DFT results

1. BiSb3O2Se4 in #8: DFT (PBEsol) (remark: doubtful) orientationally averaged electronic relative permittivity ε_r,∞ 18.98, long-wavelength index of refraction (isotropic average) 4.357
2. CaSn(OH)2Br2 in P3m1: DFT (r2SCAN) calculated lowest direct bandgap 3.61 eV, calculated fundamental gap including spin–orbit effects 2.61 eV
3. ZnNiSc in #63: DFT (r2SCAN) electrical resistivity at 300 K 17.0 micro-ohm cm
4. CdBaO2 in #62, start: r²SCAN: GW (G₀W₀@r2SCAN) calculated band gap E_g 2.47 eV
5. CuGaS2(101) (I-42d) covered by MgCl2(0001) (P-3m1): r2SCAN+rVV10 with HSE06 band edges valence-band offset (MgCl2 minus CuGaS2) -3.12 eV, conduction-band offset (MgCl2 minus CuGaS2) 1.70 eV
6. HfZnSb in #129: hybrid DFT (HSE06) lowest q = 0 optical phonon frequency ν_opt (minus sign if imaginary) 82.97 cm⁻¹
7. LaGe in #63, (010) surface: r2SCAN+rVV10 surface energy per unit area 1.09 J m⁻²
8. CePH in #194: DFT (r2SCAN) energy above the convex hull 53 meV per atom, E_coh per atom 4.36 eV/atom, mass per unit volume 5.88 g/cc
9. Al2TeS in #123: DFT (PBEsol) mean atomic volume 21.0 A^3/atom
10. SnZnCa in #186, valence-band holes: r2SCAN + spin-orbit coupling (remark: The undoped crystal's own electrons and holes change the coefficient by 10 μV/K or more up to 10²⁰ per cm³ at 300 K, up to 10²⁰ at 600 K and up to 10²⁰ at 900 K, and the second set's often at heavier doping and lower temperature too. Those values, of which some even have their sign reversed, hang on the overlap, and on giving electrons and holes the same relaxation time. r2SCAN can close a real gap) S (600 K, doping 1e+18 cm⁻³) -30 uV/K, S (600 K, doping 1e+19 cm⁻³) -29 uV/K, S (600 K, doping 1e+20 cm⁻³) -24 uV/K, S (600 K, doping 1e+21 cm⁻³) 30 uV/K
11. monoclinic NiNaO2: optB88-vdW E_f -1.36 eV/atom
12. La2Ru in P42/mnm: DFT (r2SCAN) E_f -0.28 eV/atom
13. MnSr2Ge2O7 in #113: r2SCAN+U shifted to the HSE06 gap refractive index extrapolated to infinite wavelength 1.73, ion-clamped dielectric constant 2.99, index of refraction n for 589 nm light 1.75, birefringence Δn at long wavelengths 0.033, birefringence value (Δn) at λ = 589 nm 0.033, reciprocal dispersive power 40
14. LiNbO3-type ZnGeO3 in #161, (11-20) surface, top layer O, then O and O: DFT (r2SCAN) offset of occupied surface levels above the VB edge 0.99 eV, mean tensile surface stress (τ_11 + τ_22)/2 2.8 N/m
15. ScCoPtGa in F-43m: DFT (r2SCAN) ε_2^inter(0.5 eV) 44, ε_2^inter(0.75 eV) 10, ε_2^inter(1 eV) 8.1, ε_2^inter(1.25 eV) 20, ε_2^inter(1.5 eV) 25, ε_2^inter(2 eV) 16
16. InLiS2 in #33, T = 300 K: DFT (r2SCAN) κ_L,a 6.1 W m-1 K-1, phonon thermal conductivity along b 6.0 W m-1 K-1, LTC along the c-axis 7.3 W m-1 K-1 [lab value: thermal conductivity 0.076 W/(cm K), thermal conductivity 7.6 W/(m K) (along c, 300 K)]
17. IrNiCo2 in #119: DFT (r2SCAN) unscreened Drude ħω_p 5.69 eV, smallest principal Drude plasma energy ħω_p 5.51 eV, LSPR quality factor −ε′/ε″ (λ = 633 nm) 0.24, opaque-surface solar absorptance α_sol 32 %, visible light transmission (VLT) through a 10 nm film 14 %, width of the energy range where the principal components of Re ε differ in sign 0.00 eV
18. Ca4B6O13 in #217: a hybrid's calculation of manganese's light (HSE06 ΔSCF on r2SCAN+U's structure, scaled to measurement) Mn²⁺ emission energy 2.406 eV
19. Tl4OSe in #11: r2SCAN+rVV10 average atomic basin volume of thallium from Bader analysis 31.3 Å^3, average atomic basin volume of oxygen from Bader analysis 14.9 Å^3, average atomic basin volume of selenium from Bader analysis 31.6 Å^3
20. NaAuI4O12 in #1, valence-band holes: r2SCAN + spin-orbit coupling (remark: The holes are so heavy that they may hop rather than move in bands, which the calculation assumes) (PF/τ)_max (300 K) 6.3 ×10¹⁰ W/(m K² s), (PF/τ)_max (600 K) 6.2 ×10¹⁰ W/(m K² s), (PF/τ)_max (900 K) 6.5 ×10¹⁰ W/(m K² s)
21. Mo2BC in #63, point defect P_C, 1 out of 8: hybrid DFT (HSE06) DOS within ~0.4 eV of E_F 0.284 states/eV per atom
22. SNF in #114, at 1 GPa: r2SCANh absorption edge at α = 10 μm⁻¹ 5.346 eV, reflectance (589 nm) 9.812 %, index of refraction n for 589 nm light 1.912, absorption index k at 589 nm 0.000, index of refraction n for 193 nm light 2.062, absorption index k at 193 nm 1.028
23. Ta2O5 in Pmmn: DFT (r2SCAN) mean atomic volume 13.8 A^3/atom [lab value: Ta2O5 (Pmmm): volume 12.73 Å³/atom (diffraction)]
24. Zn5TeSe4 in I-4m2, Te on Zn's site, site 4e at 0 0 0.19, in the growth that favours it most: r2SCAN with HSE06 band edges (remark: further charges may be stable) energy of defect formation with the Fermi level at the gap centre 2.16 eV